{"formula": "orthorhombic Sc₂CoCuSn₂", "sg": "Pmc2₁, No. 26", "xc": "DFT-r2SCAN", "largest atomic moment [μB]": 1.49, "magnetisation [T]": 0.00, "size of the spin polarisation at Fermi level [%]": 0.00, "lead of parallel spins over the best other order [meV per magnetic atom]": -59}
{"formula": "trigonal Sc₈O", "sg": "P-3m1, No. 164", "xc": "DFT-r2SCAN", "remark": "the magnetic order is undecided", "largest atomic moment [μB]": 0.48, "magnetisation [T]": 0.33, "size of the spin polarisation at Fermi level [%]": 25, "lead of parallel spins over the best other order [meV per magnetic atom]": 3}
{"formula": "tetragonal Mn₃InAl₅", "sg": "P4/nmm, No. 129", "xc": "DFT-r2SCAN", "largest atomic moment [μB]": 3.47, "magnetisation [T]": 0.00, "size of the spin polarisation at Fermi level [%]": 0.00, "lead of parallel spins over the best other order [meV per magnetic atom]": -60}
{"formula": "monoclinic lithium cobalt(II) phosphate", "sg": "Cc, No. 9", "xc": "r2SCAN+U", "largest atomic moment [μB]": 2.54, "magnetisation [T]": 0.00, "lead of parallel spins over the best other order [meV per magnetic atom]": -1, "experiment": "LiCoPO4 (olivine, Pnma): ordered moment = 3.35 μB (for Co); LiCoPO4 (olivine, orthorhombic, Pnma): saturation moment per atom = 0.5143 μB (along b, pulsed-field magnetization)"}